[experimental] GdAg (Pm-3m, 2 atoms per cell, diffraction): volume of the unit cell = 48.23 Å³, or 24.11 Å³ per atom
[experimental] GaS (hexagonal, P63/mmc, Z = 4): volume of the unit cell = 172.6 Å³, or 21.58 Å³ per atom
[experimental] PrNi2 (Fd-3m, 24 atoms per cell, diffraction): volume of the unit cell = 386.5 Å³, or 16.10 Å³ per atom
[experimental] UIn3 (Cu3Au type, Pm-3m, 4 atoms per cell, polycrystal, 298 K, X-ray diffraction): volume of the unit cell = 97.4 Å³, or 24.35 Å³ per atom
[experimental] LiGa (Fd-3m, 16 atoms per cell, diffraction): volume of the unit cell = 232.6 Å³, or 14.54 Å³ per atom
[experimental] PuB12 (fcc, Fm-3m, Z = 4): volume of the unit cell = 419.2 Å³, or 8.06 Å³ per atom
[experimental] Ni3TeO6 (R3, hexagonal axes, Z = 3, 292 K, diffraction): volume of the unit cell = 311.2 Å³, or 10.37 Å³ per atom
[experimental] EuTe (rock salt, Fm-3m, 8 atoms per cell): volume of the unit cell = 285.5 Å³, or 35.69 Å³ per atom
[experimental] CuH12C6O6 (P-1, 25 atoms per cell, 293 K, diffraction): volume of the unit cell = 212.9 Å³, or 8.52 Å³ per atom
[experimental] Eu2PI (R-3m, hexagonal axes, Z = 3): volume of the unit cell = 395.7 Å³, or 32.98 Å³ per atom
[experimental] ReCl3 (R-3m, Z = 18, single crystal, high-temperature form, hexagonal axes, X-ray diffraction): volume of the unit cell = 1882 Å³, or 26.13 Å³ per atom
[experimental] Li2Te2O5 (P21/c, 36 atoms per cell, diffraction): volume of the unit cell = 496.5 Å³, or 13.79 Å³ per atom
[experimental] Rb2SnI6 (Fm-3m, Z = 4, diffraction): volume of the unit cell = 1561 Å³, or 43.36 Å³ per atom
[experimental] C10H8BrN3O2 (P-1, Z = 2, 100 K, diffraction): volume of the unit cell = 518.6 Å³, or 10.80 Å³ per atom
[experimental] K3Zr6BeCl15 (C2/c, Z = 4, diffraction): volume of the unit cell = 2622 Å³, or 26.22 Å³ per atom
[experimental] Al2ZnTe4 (I-4, 14 atoms per cell, experimental value quoted from Hahn et al.): volume of the unit cell = 424.5 Å³, or 30.32 Å³ per atom
[experimental] SnS2 (CdI2 type, P-3m1, 3 atoms per cell): volume of the unit cell = 67.48 Å³, or 22.49 Å³ per atom
[experimental] TiCr2 (P63/mmc, Z = 8, diffraction): volume of the unit cell = 337.3 Å³, or 14.05 Å³ per atom
[experimental] Ba5(PO4)3Cl (alforsite (apatite), P63/m, 42 atoms per cell): volume of the unit cell = 695.1 Å³, or 16.55 Å³ per atom
[experimental] BaNdCo2O5 (Pmmm, Z = 1, diffraction): volume of the unit cell = 117.3 Å³, or 13.04 Å³ per atom
[experimental] Eu4Au2O9 (Pbcn, 60 atoms per cell, diffraction): volume of the unit cell = 836.2 Å³, or 13.94 Å³ per atom
[experimental] GaMo4Se8 (Imm2, 26 atoms per cell, 40 K, diffraction): volume of the unit cell = 525.2 Å³, or 20.20 Å³ per atom
[experimental] Ba2YCu3O7 (Pmmm, Z = 1, diffraction): volume of the unit cell = 172.1 Å³, or 13.24 Å³ per atom
[experimental] CaHBr (P4/nmm, Z = 2, diffraction): volume of the unit cell = 117.7 Å³, or 19.62 Å³ per atom